In the laboratory, Li (β, fcc, Fm-3m, 4 atoms per cell) shows a unit cell volume of 83.97 Å³.
According to lab measurements, La2Zn17 (R-3m, hexagonal axes, Z = 3, diffraction) has a unit cell volume of 962.9 Å³.
According to lab measurements, TaGaCo2 (Fm-3m, 16 atoms per cell, diffraction) has a unit cell volume of 207.8 Å³.
In the laboratory, La2TeO2 (I4/mmm, 10 atoms per cell, X-ray diffraction) shows a unit cell volume of 222.6 Å³.
In the laboratory, Sb2Te3 (hexagonal, R-3m, hexagonal axes, Z = 3) shows a unit cell volume of 476.8 Å³.
In the laboratory, GdAu2 (MoSi2 type, I4/mmm, 6 atoms per cell, X-ray diffraction) shows a unit cell volume of 125.5 Å³.
According to lab measurements, Na3Pt4Ge4 (I-43m, 22 atoms per cell) has a unit cell volume of 441.4 Å³.
In the laboratory, ZnH4N2O8 (P21/c, Z = 2, diffraction) shows a unit cell volume of 294.3 Å³.
According to lab measurements, Sn2PH5C6SO7 (P-1, Z = 2, 293 K, diffraction) has a unit cell volume of 571 Å³.
In the laboratory, C4H11NBr2 (Pnma, Z = 4, 115 K, diffraction) shows a unit cell volume of 777.9 Å³.
In the laboratory, AuSn (NiAs type, P63/mmc, Z = 2) shows a unit cell volume of 89.21 Å³.
In the laboratory, HfN (cubic, Fm-3m, Z = 4, 298 K) shows a unit cell volume of 92.96 Å³.